BaAl4Te7 (Pc, No. 7) / r²SCAN+rVV10 / K0: 28 GPa
NaCl-type indium phosphide, at 1 GPa / MACE-MPA-0 (machine-learned potential) / K0: 87 GPa [lab value: InP (NaCl, Fm-3m): bulk modulus = 130 GPa (high-pressure phase, extrapolated to zero pressure, ADXD)]
Ni3Sn4 (C2/m) / HSE06 / K0: 115 GPa
Nb3Fe8Zn (P3m1, No. 156) / r²SCAN / K0: 158 GPa
copper(II) tantalate (P-1, No. 2) / r²SCAN / K0: 114 GPa
La12Ga3Al (P4/mmm) / PBEsol / K0: 45 GPa
CsLaTl2I6 (R3, No. 146) / SevenNet-0 (machine-learned potential) / K0: 9 GPa
HfPd2Zn (Fm-3m, No. 225) / r²SCAN / K0: 165 GPa
Ba2CaAs2 (P21/c, No. 14) / r²SCAN+rVV10 / K0: 33 GPa
ZnAu (P4/mmm, No. 123), at the lattice parameters of TaAu / HSE06 / K0: 75 GPa [lab value: unstrained ZnAu (Pm-3m): bulk modulus = 131.5 GPa (single crystal, from measured elastic constants)]
Nb2Pt3S8 (Pbam, No. 55) / r²SCAN / K0: 34 GPa
LaYFe2Ge4 (Pm, No. 6) / r²SCAN / K0: 88 GPa
spinel CdCr2O4 (Fd-3m) / r²SCAN+U / K0: 186 GPa
DyFe2SiC (Cmcm, No. 63) / r²SCAN / K0: 145 GPa
AgZnGaS3 (I-42d, No. 122) / r²SCAN / K0: 73 GPa
CaAuScTe3 (P21/m, No. 11) / r²SCAN+rVV10 / K0: 46 GPa
Zn2PtO4 (Cmmm, No. 65) / PBEsol / K0: 125 GPa
InGa3Al2N6 (Pmm2, No. 25) / PBEsol / K0: 181 GPa
Mg2ZrIn (P4/mmm, No. 123) / PBEsol / K0: 71 GPa
Co13Ir2 (P-1, No. 2) / r²SCAN / K0: 215 GPa
molybdenum digermanide (P6222, No. 180) / r²SCAN / K0: 178 GPa
Y2Fe2Si2B (C2/m) / r²SCAN / K0: 101 GPa
ErScS3 (Pnma, No. 62) / r²SCAN / K0: 82 GPa
Sc12C5S (C2/m, No. 12) / r²SCAN / K0: 83 GPa